DFT results

According to HSE, substitutional Hf on the Co site (Hf_Co) in Heusler MnCo2Si (1 in 16) has a DOS within ~0.4 eV of EF of 0.258 states/eV per atom, a spin polarization ratio near the Fermi energy of 15.63 %, a total magnetization of the cell of 41.67 μB and a maximum local spin moment of 3.586 μB. According to r2SCAN+rVV10, tetragonal BaSe3(100) covered by cubic ZrO2(111) has a separation work of 0.72 J/m², a shortest film–substrate distance of 2.48 Å and a dipole-induced potential shift at the interface of -0.43 eV. At the r2SCAN+rVV10 level, a neutral Se vacancy (V_Se) (site 2 of 4) in TaMo3Se4Te4 (P1, No. 1) (24-atom cell) shows an average outward breathing displacement of the defect's nearest neighbours of -0.160 Å and a maximum host-atom displacement of 0.210 Å. According to HSE, the (110) face of CrAu8 (I4/mmm, No. 139) (12.2 Å film) has a WF of 4.90 eV. At the GLLB-SC level, AsNS2F6 (C2/m, No. 12) (at 8 GPa) shows a calculated minimum direct energy gap of 2.878 eV. At the GW (G₀W₀@r2SCAN) level, CuMg14AlO16 (P4/mmm, No. 123) shows a VBM quasiparticle weight Z of 0.74 and a QP weight at the CBM of 0.85. According to r²SCAN, RbAm2F8 (C2/m) has a DOS at the Fermi level (SOC included) of 0.96 per eV per atom. At the r²SCAN level, lithium yttrium double molybdate (LiYMo2O8) (P-1, No. 2) shows a C11 of 114 GPa, a C12 of 30.4 GPa, a C13 of 27.3 GPa, a C22 of 110 GPa, a C23 of 31.2 GPa and a C33 of 89.8 GPa. According to r²SCAN, TbDy(PO4)2 (I-4m2, No. 119) has a formation energy from the elements of -3.32 eV/atom. According to SOGGA11, Ag substituting for Au (next to 12 Au) in RhAu7 (Fm-3m) (1 in 28) has a DOS within ~0.4 eV of EF of 0.597 states/eV per atom. According to HSE, Bi2OS2 (Ibam) has a calculated smallest direct band-gap energy Eg,dir of 2.26 eV, a calculated band gap in the presence of spin-orbit coupling of 1.39 eV and a calculated minimum vertical band gap in the presence of SOC of 1.63 eV. In experiments on Bi2OS2 (tetragonal layered, CeOBiS2 type, P4/nmm), the band gap is 0.99 eV (powder, diffuse reflectance). In experiments on Bi2OS2 (P4/nmm), the optical gap is 0.99 eV (from a Tauc plot that assumes a direct transition, at an unstated temperature, by diffuse reflectance, on a powder). According to r2SCAN+rVV10, the (0001) surface of RbTmS2 (R-3m) (ending in half a plane of Rb over S) (remark: The ionisation energy lies outside the usual range, so it may be wrong) has an isotropic part of the surface stress tensor (positive for tension) of 0.0 N/m. At the dielectric-dependent PBE0 level, the interface between a-Al0.6B0.4O1.5 and GaN (remark: a learned potential made the glass) shows a calculated forbidden gap width of the dielectric of 8.32 eV. According to r2SCAN+SOC, conduction electrons in Ag2HgGeS4 (I-42m, No. 121) (remark: The undoped crystal's own electrons and holes change the coefficient by 10 μV/K or more up to 10¹⁸ per cm³ at 900 K, and the second set's often at heavier doping and lower temperature too. Those values hang on the gap, and on giving electrons and holes the same relaxation time. r2SCAN usually makes a gap too narrow. HSE06 gives these bands a gap of 1.22 eV) has a Seebeck coefficient (1e+18 cm⁻³ doping, 300 K) of -228 μV/K, a Seebeck coefficient (1e+19 cm⁻³ doping, 300 K) of -82 μV/K and a Seebeck coefficient (1e+20 cm⁻³ doping, 300 K) of -26 μV/K. At the r²SCAN level, Y2IrO6 (P4_2/mnm, No. 136) shows a net spin moment of 0.00 μ_B/atom. According to r²SCAN, the (10-1) surface of Ag18MnN6Se5O18 (P1) has a surface formation energy of 0.49 J/m². At the r²SCAN level, GdRh2B2C (I4/mmm, No. 139) shows a reflectance at 450 nm of 52 %, a reflectance at 550 nm of 50 %, a reflectance at 633 nm of 50 % and a reflectance at 650 nm of 50 %. At the r²SCAN level, a neutral Cd vacancy (V_Cd) in Cu2CdO4 (I4_1/a, No. 88) (Cd-rich) shows an E_f (unrelaxed) of 6.56 eV and a change in total magnetic moment of 2 μB. According to DD-RSH-CAM, interstitial Ti (Ti_i) in normal spinel dimagnesium titanate (remark: further charges may be stable) has a (+2/+4) CTL above the VBM of 4.07 eV, a (+2/+4) CTL below the CBM of 4.23 eV, a (−1/+2) CTL above the VBM of 5.40 eV and a (−1/+2) CTL below the CBM of 2.90 eV. At the HSE level, barium yttrium oxide (BaY2O4) (Pnma, No. 62) shows a calculated E_gap of 4.86 eV. According to DFT-LDA, La5YAu4Ag2 (I4mm, No. 107) has a calculated E_gap of 0.00 eV. At the r²SCAN level, Y3ScC2S2 (P3m1) shows an EFG Vzz (Sc) of 0.30 ×10²¹ V/m², a scandium electric field gradient (EFG) asymmetry parameter of 0.00, a magnitude of e²qQ/h at the Sc site of 1.59 MHz and a highest zero-field quadrupole resonance frequency of the Sc nuclei of 0.340 MHz. At the r²SCAN level, HoNiAl (P-62m) shows an unscreened intraband plasma energy of 4.06 eV, a lowest principal unscreened plasma frequency of 3.30 eV, an energy of the lowest-lying plasmon of 15.34 eV, a solar absorptance at zero transmittance of 41 %, a luminous transmittance of a 10 nm thick film of 21 % and a hyperbolic window width of 0.00 eV. At the r²SCAN level, Ti8InBi2 (C2/m, No. 12) shows a DOS at the Fermi level (SOC included) of 0.52 per eV per atom.